Q: What does r2SCAN+U shifted to the HSE06 gap give for TlPbCeBr$_6$ (space group P-31c)?
A: The n(0) is 1.81, the electronic contribution to the dielectric constant is 3.27, the refractive index n (λ = 589 nm) is 1.84, the long-wavelength refractive-index anisotropy is 0.033, the Δn at 589 nm is 0.036 and the constringence is 33.

Task: estimate the r2SCAN+rVV10 shifted to the HSE06 gap result for CaZnPBr (space group R-3m).
Answer: n(0) 2.46, electronic contribution to the dielectric constant 6.03, refractive index n (λ = 589 nm) 2.64, long-wavelength refractive-index anisotropy 0.094, Δn at 589 nm 0.150 and direct absorption edge (α = 1 μm⁻¹) 2.95 eV

Task: estimate the r2SCAN shifted to the HSE06 gap result for NaGd$_3$Ti$_2$Sb$_2$O$_{14}$ (space group C2/m).
Answer: n(0) 2.04, electronic contribution to the dielectric constant 4.16, refractive index n (λ = 589 nm) 2.09, long-wavelength refractive-index anisotropy 0.059, Δn at 589 nm 0.066 and constringence 31

Q: What does r2SCAN+U shifted to the HSE06 gap give for SrMnSeO$_6$ (space group P312)?
A: The n(0) is 2.02, the electronic contribution to the dielectric constant is 4.08, the refractive index n (λ = 589 nm) is 2.09, the long-wavelength refractive-index anisotropy is 0.156, the Δn at 589 nm is 0.187 and the constringence is 21.

Q: What does r2SCAN shifted to the HSE06 gap give for RbZnBe$_3$F$_9$ (space group P-6c2)?
A: The n(0) is 1.36, the electronic contribution to the dielectric constant is 1.84, the refractive index n (λ = 589 nm) is 1.36, the long-wavelength refractive-index anisotropy is 0.003, the Δn at 589 nm is 0.004 and the constringence is 130.

Task: estimate the r2SCAN+U shifted to the HSE06 gap result for Sr₃CoTaO₇ (space group Aea2).
Answer: n(0) 2.05, electronic contribution to the dielectric constant 4.22, refractive index n (λ = 589 nm) 2.13, long-wavelength refractive-index anisotropy 0.056, Δn at 589 nm 0.092 and direct absorption edge (α = 1 μm⁻¹) 3.00 eV

Task: estimate the r2SCAN+rVV10 shifted to the HSE06 gap result for Sr$_2$SnAsP (space group P2$_1$/m).
Answer: n(0) 3.06, electronic contribution to the dielectric constant 9.34, refractive index n (λ = 589 nm) 3.76, long-wavelength refractive-index anisotropy 0.343, Δn at 589 nm 0.715 and direct absorption edge (α = 1 μm⁻¹) 1.16 eV

Q: What does r2SCAN+rVV10 shifted to the HSE06 gap give for BaLaAgS$_3$ (space group Cmcm)?
A: The n(0) is 2.41, the electronic contribution to the dielectric constant is 5.80, the refractive index n (λ = 589 nm) is 2.55, the long-wavelength refractive-index anisotropy is 0.069, the Δn at 589 nm is 0.080 and the constringence is 13.

Q: What does r2SCAN shifted to the HSE06 gap give for KLi$_6$IrO$_6$ (space group R-3m)?
A: The n(0) is 2.06, the electronic contribution to the dielectric constant is 4.26, the refractive index n (λ = 589 nm) is 2.27, the long-wavelength refractive-index anisotropy is 0.153, the Δn at 589 nm is 1.219 and the direct absorption edge (α = 1 μm⁻¹) is 1.80 eV.

Q: What does r2SCAN+U shifted to the HSE06 gap give for Cr$_3$Ti(PO$_4$)$_6$ (space group P1)?
A: The n(0) is 2.87, the electronic contribution to the dielectric constant is 8.22, the refractive index n (λ = 589 nm) is 1.53, the long-wavelength refractive-index anisotropy is 0.327, the Δn at 589 nm is 0.345 and the direct absorption edge (α = 1 μm⁻¹) is 1.18 eV.

Task: estimate the r2SCAN shifted to the HSE06 gap+SOC result for RbAuBr$_2$ (space group R-3m).
Answer: n(0) 1.61, electronic contribution to the dielectric constant 2.59, refractive index n (λ = 589 nm) 1.64, long-wavelength refractive-index anisotropy 0.210, Δn at 589 nm 0.230 and constringence 31

Task: estimate the r2SCAN shifted to the HSE06 gap result for RbTl(CO$_3$)$_2$ (space group C2/c).
Answer: n(0) 1.76, electronic contribution to the dielectric constant 3.10, refractive index n (λ = 589 nm) 1.80, long-wavelength refractive-index anisotropy 0.149, Δn at 589 nm 0.163 and constringence 22

Q: What does r2SCAN+rVV10 shifted to the HSE06 gap give for Bi$_2$Sn$_3$Te$_6$ (space group R-3m)?
A: The n(0) is 6.03, the electronic contribution to the dielectric constant is 36.4, the refractive index n (λ = 589 nm) is 4.22, the long-wavelength refractive-index anisotropy is 0.291, the Δn at 589 nm is 0.053 and the direct absorption edge (α = 1 μm⁻¹) is 0.64 eV.

Task: estimate the r2SCAN shifted to the HSE06 gap result for RbAgRe2O8 (space group C2/m).
Answer: n(0) 1.90, electronic contribution to the dielectric constant 3.61, refractive index n (λ = 589 nm) 1.95, long-wavelength refractive-index anisotropy 0.066, Δn at 589 nm 0.082 and constringence 27

Q: What does r2SCAN shifted to the HSE06 gap give for K$_2$TlPaF$_8$ (space group I-4m2)?
A: The n(0) is 1.59, the electronic contribution to the dielectric constant is 2.54, the refractive index n (λ = 589 nm) is 1.62, the long-wavelength refractive-index anisotropy is 0.014, the Δn at 589 nm is 0.018 and the constringence is 35.

Q: What does r2SCAN+rVV10 shifted to the HSE06 gap give for Cs$_3$Re$_2$NCl$_{10}$ (space group I4/mmm)?
A: The n(0) is 1.95, the electronic contribution to the dielectric constant is 3.79, the refractive index n (λ = 589 nm) is 2.07, the long-wavelength refractive-index anisotropy is 0.189, the Δn at 589 nm is 0.282 and the direct absorption edge (α = 1 μm⁻¹) is 2.32 eV.

Task: estimate the r2SCAN+rVV10 shifted to the HSE06 gap result for RbSn$_2$Br$_5$ (space group I4/mcm).
Answer: n(0) 2.21, electronic contribution to the dielectric constant 4.89, refractive index n (λ = 589 nm) 2.34, long-wavelength refractive-index anisotropy 0.085, Δn at 589 nm 0.129 and constringence 12

Task: estimate the r2SCAN shifted to the HSE06 gap result for NiGa$_2$Se$_4$ (space group P1).
Answer: n(0) 2.72, electronic contribution to the dielectric constant 7.41, refractive index n (λ = 589 nm) 3.59, long-wavelength refractive-index anisotropy 0.108, Δn at 589 nm 0.454 and direct absorption edge (α = 1 μm⁻¹) 1.97 eV

Task: estimate the r2SCAN+rVV10 shifted to the HSE06 gap result for RbCu2I3 (space group Pnma).
Answer: n(0) 2.05, electronic contribution to the dielectric constant 4.22, refractive index n (λ = 589 nm) 2.13, long-wavelength refractive-index anisotropy 0.076, Δn at 589 nm 0.094 and constringence 19

Task: estimate the r2SCAN+rVV10 shifted to the HSE06 gap result for C$_4$H$_8$F$_4$O$_2$Te (space group C2/c).
Answer: n(0) 1.62, electronic contribution to the dielectric constant 2.63, refractive index n (λ = 589 nm) 1.64, long-wavelength refractive-index anisotropy 0.057, Δn at 589 nm 0.066 and constringence 47

Task: estimate the r2SCAN+rVV10 shifted to the HSE06 gap result for C$_{20}$H$_{28}$NiS$_6$ (space group P-1).
Answer: n(0) 2.50, electronic contribution to the dielectric constant 6.24, refractive index n (λ = 589 nm) 1.73, long-wavelength refractive-index anisotropy 1.580, Δn at 589 nm 0.556 and direct absorption edge (α = 1 μm⁻¹) 0.83 eV

Q: What does r2SCAN+rVV10 shifted to the HSE06 gap give for MgHgSe2 (space group P3m1)?
A: The n(0) is 2.57, the electronic contribution to the dielectric constant is 6.62, the refractive index n (λ = 589 nm) is 2.70, the long-wavelength refractive-index anisotropy is 0.070, the Δn at 589 nm is 0.049 and the direct absorption edge (α = 1 μm⁻¹) is 1.17 eV.

Q: What does r2SCAN+U+rVV10 shifted to the HSE06 gap give for CsCo₂AsBr₈ (space group R-3)?
A: The n(0) is 2.12, the electronic contribution to the dielectric constant is 4.49, the refractive index n (λ = 589 nm) is 2.24, the long-wavelength refractive-index anisotropy is 0.014, the Δn at 589 nm is 0.024 and the constringence is 11.

Q: What does r2SCAN shifted to the HSE06 gap give for CdIn$_2$S$_4$ (space group Fd-3m)?
A: The n(0) is 2.49, the electronic contribution to the dielectric constant is 6.19, the refractive index n (λ = 589 nm) is 2.66, the direct absorption edge (α = 1 μm⁻¹) is 2.55 eV, the theoretical absorption onset relative to the band gap is 0.34 eV and the direct absorption edge (α = 10 μm⁻¹) is 3.56 eV.
In experiments on it, the refractive index is 2.55 and the electronic permittivity is 6.5.

Task: estimate the r2SCAN shifted to the HSE06 gap result for Li3AlSiO5 (space group Pna21).
Answer: n(0) 1.59, electronic contribution to the dielectric constant 2.51, refractive index n (λ = 589 nm) 1.60, long-wavelength refractive-index anisotropy 0.006, Δn at 589 nm 0.007 and constringence 74

Task: estimate the r2SCAN shifted to the HSE06 gap result for LiIrF$_6$ (space group R-3).
Answer: n(0) 1.76, electronic contribution to the dielectric constant 3.09, refractive index n (λ = 589 nm) 1.55, long-wavelength refractive-index anisotropy 0.055, Δn at 589 nm 0.486 and direct absorption edge (α = 1 μm⁻¹) 1.93 eV

Task: estimate the r2SCAN+rVV10 shifted to the HSE06 gap result for KZrCl₁₄ (space group P1).
Answer: n(0) 1.88, electronic contribution to the dielectric constant 3.53, refractive index n (λ = 589 nm) 1.94, long-wavelength refractive-index anisotropy 0.463, Δn at 589 nm 0.640 and direct absorption edge (α = 1 μm⁻¹) 1.61 eV

Q: What does r2SCAN shifted to the HSE06 gap give for Eu(BH$_4$)$_3$ (space group Fm-3c)?
A: The n(0) is 1.64, the electronic contribution to the dielectric constant is 2.70, the refractive index n (λ = 589 nm) is 1.73, the direct absorption edge (α = 1 μm⁻¹) is 2.68 eV, the theoretical absorption onset relative to the band gap is 0.05 eV and the direct absorption edge (α = 10 μm⁻¹) is 2.71 eV.

Q: What does r2SCAN+rVV10 shifted to the HSE06 gap give for CsAs$_2$S$_4$ (space group P-1)?
A: The n(0) is 2.63, the electronic contribution to the dielectric constant is 6.93, the refractive index n (λ = 589 nm) is 2.92, the long-wavelength refractive-index anisotropy is 0.614, the Δn at 589 nm is 0.881 and the constringence is 5.9.

Task: estimate the r2SCAN+U shifted to the HSE06 gap result for Mn6O7F5 (space group P1).
Answer: n(0) 2.55, electronic contribution to the dielectric constant 6.51, refractive index n (λ = 589 nm) 2.39, long-wavelength refractive-index anisotropy 0.193, Δn at 589 nm 0.712 and direct absorption edge (α = 1 μm⁻¹) 1.46 eV

Q: What does r2SCAN+rVV10 shifted to the HSE06 gap give for SeS (space group C2)?
A: The n(0) is 2.57, the electronic contribution to the dielectric constant is 6.61, the refractive index n (λ = 589 nm) is 2.92, the long-wavelength refractive-index anisotropy is 0.507, the Δn at 589 nm is 0.864 and the direct absorption edge (α = 1 μm⁻¹) is 2.47 eV.

Q: What does r2SCAN shifted to the HSE06 gap+SOC give for Cs3Na2I3Cl2 (space group I4/mmm)?
A: The n(0) is 1.69, the electronic contribution to the dielectric constant is 2.84, the refractive index n (λ = 589 nm) is 1.72, the long-wavelength refractive-index anisotropy is 0.006, the Δn at 589 nm is 0.006 and the constringence is 29.